First-principles data

According to DFT (PBEsol), hexagonal close-packed osmium (-0.8% biaxial strain in the (0001) plane) has a phonon-limited resistivity at 300 K of 6.5 μΩ cm. Measurements on unstrained Os (hexagonal, P63/mmc) find a resistivity of 9.5 μΩ cm (298 K).
At the DFT (PBEsol) level, MgRh<sub>2</sub>Al (space group Fm-3m, #225) shows a phonon-limited resistivity at 300 K of 2.9 μΩ cm.
According to DFT (PBEsol), PtAl<sub>4</sub> (space group I4/mmm, #139) has a phonon-limited resistivity at 300 K of 8.0 μΩ cm.
According to DFT (r2SCAN), Ti2PbC (space group P63/mmc) has a phonon-limited resistivity at 300 K of 19.6 μΩ cm.
According to DFT (PBEsol), Th<sub>3</sub>OsIr<sub>2</sub>Sn<sub>3</sub> (space group P-62m, #189) has a phonon-limited resistivity at 300 K of 55.2 μΩ cm.
According to DFT (r2SCAN), hexagonal vanadium diboride has a phonon-limited resistivity at 300 K of 8.1 μΩ cm. As measured, it has a resistivity of 13 μΩ cm (295 K, handbook value).
At the DFT (r2SCAN) level, zirconium trialuminide (space group Pm-3m, #221) (on the lattice of ZrIr3) shows a phonon-limited resistivity at 300 K of 6.9 μΩ cm. Measurements on unstrained ZrAl3 (I4/mmm) find a resistivity of 17 μΩ cm (293 K).
According to DFT (PBEsol), shandite Rh<sub>3</sub>Sn<sub>2</sub>S<sub>2</sub> has a phonon-limited resistivity at 300 K of 156.7 μΩ cm.